{"formula": "K2PbPaS4", "sg": "P2/m, No. 10", "xc": "r2SCAN+rVV10", "formation energy from the elements [eV per atom]": -1.52}
{"formula": "ScCoP", "sg": "Pnma, No. 62", "xc": "hybrid DFT (HSE06)", "density of states N(E) averaged over approximately E_F ± 0.4 eV [states/eV per atom]": 0.477}
{"formula": "ordered Hg0.5Cd0.5Te", "sg": "Cm, No. 8", "case": "300 K", "xc": "r2SCAN+rVV10", "third- to second-order force ratio F_3/F_2 in percent at classical thermal displacements": 26, "percentage contribution of four-phonon processes to the scattering of heat-carrying phonons": 39, "wave-like tunneling share of κ_L in percent": 14}
{"formula": "Sc2Pt4InGe", "sg": "Amm2, No. 38", "xc": "DFT (r2SCAN)", "L* value": 75, "CIE 1976 a* coordinate": 2, "colour coordinate b*": 5, "CIE 1976 a,b chroma": 5}
{"formula": "RbNa2InF6", "sg": "R3, No. 146", "xc": "DFT (r2SCAN)", "density of states effective mass for electrons [m_0]": 0.63, "effective density of states for electrons at T = 300 K [per cm³]": 1.2e+19, "energy separation to the next conduction band [eV]": 4.43, "hole effective mass [m_0]": 20, "m*_DOS,h [m_0]": 33, "effective density of states for holes at T = 300 K [per cm³]": 4.9e+21}
{"formula": "amorphous Ge25Si25Te28Se22", "xc": "DFT (r2SCAN)", "remark": "a learned potential made the glass", "total dielectric constant (electronic + ionic)": 13.111}
{"formula": "Cs2MoCl5", "sg": "P4/mmm", "xc": "vdW-DF2", "remark": "not the ground state; doubtful", "harmonic average of the effective mass of holes over crystal directions [m_0]": 2.506}
{"formula": "α-ThSi2-type LaSi2", "sg": "I41/amd", "xc": "MACE-MPA-0 (machine-learned potential)", "lowest q = 0 optical phonon frequency ν_opt (minus sign if imaginary) [cm⁻¹]": 100.9}
{"formula": "BaSnS2", "sg": "Pm, No. 6", "xc": "PET-OMAD-S (machine-learned potential)", "formation energy from the elements [eV per atom]": -1.33}
{"formula": "HfO2(010) (Pbca) on Si3Ge(112) [diamond structure (110)]", "xc": "r2SCAN+rVV10 with HSE06 band edges", "E_v(HfO2) - E_v(Si3Ge) [eV]": -4.70, "E_c(HfO2) - E_c(Si3Ge) [eV]": 0.480}
{"formula": "double perovskite lanthanum zinc titanate", "case": "Ho incorporated on the La sublattice (HoLa)", "xc": "r2SCAN with HSE06 band edges", "remark": "4f levels left out", "(0/+2) thermodynamic transition level below the conduction band edge [eV]": 4.31}
{"formula": "KCrMo2O8", "sg": "P-3m1, No. 164", "xc": "r2SCAN+U shifted to the HSE06 gap", "direct optical absorption onset E_onset at 1 μm⁻¹ [eV]": 4.45, "calculated onset–gap separation (E_onset − E_gap) [eV]": 0.26, "direct optical absorption onset E_onset at 10 μm⁻¹ [eV]": 4.55, "direct contribution to the absorption coefficient at 589 nm [per μm]": 0.00, "photovoltaic efficiency limit of a 0.5 μm film from direct optical transitions [%]": 0.0}
{"formula": "Ta6AgAu", "sg": "Pm-3, No. 200", "xc": "DFT (r2SCAN)", "maximum local magnetic moment [Bohr magnetons]": 0.06, "saturation magnetization [T]": 0.06, "absolute spin polarisation at the Fermi level [%]": 9}
{"formula": "C11H7ClFN3O", "sg": "P-1, No. 2", "xc": "r2SCAN+rVV10", "mean C Bader volume [Å^3]": 9.5, "mean H Bader volume [Å^3]": 5.2, "mean O Bader volume [Å^3]": 17.2, "mean N Bader volume [Å^3]": 13.1, "mean Cl Bader volume [Å^3]": 29.1, "mean F Bader volume [Å^3]": 16.9}
{"formula": "alpha-silicon nitride", "case": "Cr incorporated on the Si sublattice (CrSi), 6c site (0.08, 0.51, 0), most favorable growth conditions for this defect", "xc": "r2SCAN with HSE06 band edges", "formation energy (E_F = E_g/2) [eV]": 1.66}
{"formula": "MnFe5Pt6", "sg": "Cmmm, No. 65", "xc": "DFT (r2SCAN)", "formation energy from the elements [eV per atom]": -0.39}
{"formula": "RuB2-type osmium diboride", "xc": "DFT (r2SCAN)", "mean onsite force constant of the osmium atoms [N/m]": 370, "mean onsite force constant of the boron atoms [N/m]": 257}
{"formula": "ordered Sc0.75In0.25N", "sg": "Pmmm, No. 47", "case": "-2.4% equibiaxial strain in (010)", "xc": "PET-OMat-S+D3(BJ) (machine-learned potential)", "volume [Å³ per atom]": 11.2}
{"formula": "Bi2O2(SO4)", "sg": "C2/c", "case": "(10-1) surface", "xc": "r2SCAN+rVV10", "surface IP [eV]": 6.07}
{"formula": "La4AgGa", "sg": "P4/mcc", "case": "neutral La vacancy, 24-atom cell, from the pure elements", "xc": "OFR2", "remark": "doubtful: it includes the strain energy of another functional's geometry", "defect formation enthalpy ΔH_f [eV]": 1.72}
{"formula": "elpasolite Rb2KFeF6", "observed": "volume = 17.44 Å³/atom (293 K, diffraction)", "xc": "r2SCAN+U", "volume [Å³ per atom]": 17.5}
{"formula": "spinel zinc indate", "sg": "Fd-3m, No. 227", "xc": "DD-r2SCANH", "calculated bandgap energy [eV]": 3.93}
{"formula": "VAu2(0 0 1) surface", "sg": "Immm, No. 71", "case": "top layer Au, then V", "xc": "DFT (r2SCAN)", "magnetic moment within the atomic spheres of the uppermost V atoms [Bohr magnetons]": 2.42}
{"formula": "TiAgAl", "sg": "P63/mmc", "xc": "DFT (r2SCAN)", "volume [Å³ per atom]": 16.5}